Simulation summary

Compound & Symmetry & Case & Theory & Volume per atom [Å3/atom] & experimental value \\
\hline
CoPt2S4 & Imma & - & r²SCAN & 17 & - \\
RbBrF & I4/mmm & - & r²SCAN & 27 & - \\
Ra(NH$_{3}$)$_{2}$(BH$_{4}$)$_{2}$ & Pnc2 & - & r2SCAN+rVV10 & 10 & - \\
Cu$_{2}$FeAlO$_{5}$ & Cc & - & r2SCAN+U & 10 & - \\
C$_{8}$H$_{9}$I$_{3}$O$_{2}$Te & P-1 & - & r2SCAN+rVV10 & 15 & volume = 15.50 Å³/atom (293 K, diffraction) \\
Pb$_{2}$Sn$_{6}$Se$_{7}$S & Cm & +2% biaxial strain in the (010) plane & rev-vdW-DF2 & 28 & - \\
Zr$_{2}$Zn$_{2}$InGa & P-6m2 & - & r²SCAN & 18 & - \\
LaPdSi & P6$_{3}$/mmc & - & r²SCAN & 23 & - \\
LaSnB$_{12}$ & Fm-3m & - & r²SCAN & 10 & - \\
FeCr2S4 & C2/m & - & r²SCAN & 17 & FeCr2S4 (Fd-3m): volume = 17.85 Å³/atom (diffraction) \\
TlAuBr$_{2}$Cl$_{2}$ & C2/c & - & r2SCAN+rVV10 & 29 & - \\
Mg3Cd3Se4Te2 & P3m1 & - & DFT-LDA & 28 & - \\
K$_{2}$ZnSiTe$_{4}$ & I-42m & - & r²SCAN & 32 & - \\
SrAgHg2F8 & I-4m2 & - & r²SCAN & 14 & - \\
MgZr$_{3}$As & Pm-3m & - & MS-PBEl & 25 & - \\
half-Heusler YPtSb & - & -0.75% uniaxial strain along [111] & r²SCAN & 24 & unstrained YPtSb (F-43m): volume = 23.05 Å³/atom (diffraction) \\